Simulation summary

compound  symmetry  case  theory  mean atomic volume [A^3/atom]  measured
La3Au2Si4  C2/m  -  r2SCAN  23  -
Ca3Ni2As3  Cmcm  -  r2SCAN  20  -
Li2MgZnH6  R3  P = 3 GPa  r2SCAN  8  -
Zr2GeAs3  P-4m2  -  r2SCAN  19  -
BaSrLa4Zn2O10  I422  -  PBEsol  15  -
wolframite-type NiMoO4  -  +1.6% strain applied along the [010] axis  PBEsol  10  -
LiAg2VO4  I-4  -  r2SCAN  13  -
YCdTl  P-62m  NSP calculation  r2SCAN  25  -
SrMgAg2  P63/mmc  -  r2SCAN+rVV10  25  -
ZrCoPd2  Fm-3m  -  r2SCAN  16  -
alpha-Ca  -  -  PBE  42  volume = 43.34 Å³/atom (diffraction)
L12 TiIr3  -  -  PBEsol  14  volume = 14.21 Å³/atom (diffraction)
CaI2  P-62m  -  mBEEF  36  -
CdZn3SSe3  P3m1  -  SCAN+rVV10  23  -
MgNb2B6  P6/mmm  -  r2SCAN  9  -
LaFe4Al8  I4/mmm  P = 5 GPa  r2SCAN+rVV10  14  -
Rb2LiAuH6  I4/mmm  -0.5% strain applied along the [100] axis  PET-OMat-S (machine-learned potential)  17  -
ScTiPd2  P4/mmm  -  PET-OMat-S (machine-learned potential)  17  -
Ni5GaP  P4/mmm  -  PBEsol  11  -
GdSbS  P4/nmm  -  r2SCAN  24  -
MnSbS2Br  C2/m  -  r2SCAN+rVV10  23  volume = 23.38 Å³/atom (diffraction)
LaNiBN  P4/nmm  -  PET-OMAD-S (machine-learned potential)  13  volume = 13.29 Å³/atom (diffraction)
VNb2C2  R-3m  -  MACE-MPA-0 (machine-learned potential)  12  -
BiNi2Te2  P63/mmc  -  r2SCAN+rVV10  22  -